DFT results

[r2SCAN meta-GGA] Ba3InSn8 in P3m1: nearest neighbours (Sn–Sn) = 3.00 Å, nearest neighbours (In–Sn) = 3.28 Å, nearest neighbours (Ba–Sn) = 3.66 Å
[r2SCAN+rVV10] RaSr3Cl8 in I4/mmm: electron effective mass = 0.48 electron masses
[PBEsol+DMFT] NiAg2Al3 in P3m1, on the lattice of NiAg2In3: largest lasting moment of a d shell in the paramagnet = 0.087 μB, largest instantaneous moment of a d shell = 0.956 μB, mass enhancement of the quasiparticles = 1.169
[r2SCAN+U] Na2NiInF7 in Pnma: mean phonon frequency (Na) = 177 cm-1, mean phonon frequency (Ni) = 248 cm-1, mean phonon frequency (In) = 179 cm-1, mean phonon frequency (F) = 288 cm-1
[r2SCAN+rVV10] SrGa5Sb3 in P-43m: volume = 28 Å³ per atom
[r2SCAN meta-GGA] MgCdZn2As4 in P21: density = 5.54 g/cm³, energy above competing phases = 76 meV/atom, cohesive energy = 2.41 eV/atom
[GGA-PBEsol] SrPdGa in P-6m2: lowest optical phonon at the zone centre (negative if imaginary) = 92.97 cm⁻¹, resistivity from phonons at 300 K (in the basal plane) = 22.31 μΩ cm, resistivity from phonons at 300 K (along c) = 44.13 μΩ cm, electron-phonon coupling constant λ = 0.695, electrons' mean free path at 300 K = 4.966 nm
[r2SCAN+U] Cs2NaCoO4 in P21/m: field gradient Vzz (Na) = 0.77 ×10²¹ V/m², field gradient's asymmetry (Na) = 0.05, quadrupole coupling size (Na) = 1.94 MHz, highest NQR line (Na) = 0.969 MHz, field gradient Vzz (Co) = 2.49 ×10²¹ V/m², field gradient's asymmetry (Co) = 0.37
[r2SCAN meta-GGA] La2Ni3RuGe4 in P-4m2: plasma frequency = 3.59 eV, rms Fermi velocity = 4.48 ×10⁵ m/s, resistivity times mean free path = 17.7 ×10⁻¹⁶ Ω m², lowest plasma frequency = 1.56 eV, highest plasma frequency = 4.26 eV, resistivity times mean free path along best axis = 12.5 ×10⁻¹⁶ Ω m²
[r2SCAN meta-GGA] CaCu5 in P6/mmm, (10-10) facet, Cu termination above 2 Cu: work function = 4.5 eV
[r2SCAN meta-GGA] LiEu3O4 in Pnma: volume = 14 Å³ per atom; vs lab value: volume = 14.51 Å³/atom (diffraction)
[r2SCAN meta-GGA] Zr5C4N in R-3m, (10-11) facet, half a plane of N termination above Zr: tensile surface stress averaged over directions = -1.1 N/m
[r2SCAN meta-GGA] K3InV2O8 in P-3m1: energy above hull = 0.0 meV/atom, cohesive energy = 5.05 eV/atom, density = 3.54 g/cm³
[r2SCAN+U] La2MgWO6 in P-1: elastic constant (C24) = -10.2 GPa, elastic constant (C25) = -9.4 GPa, elastic constant (C26) = -5.9 GPa, elastic constant (C34) = -29.2 GPa, elastic constant (C35) = -12.7 GPa, elastic constant (C36) = 2.2 GPa
[r2SCAN+rVV10] BL V2Te2O7F2 (remark: this method failed a lab check: normal stiffness): normal stiffness = 156.8 GPa/nm
[r2SCAN meta-GGA] LiPd in P-6m2: mean phonon frequency (Li) = 338 cm-1, mean phonon frequency (Pd) = 124 cm-1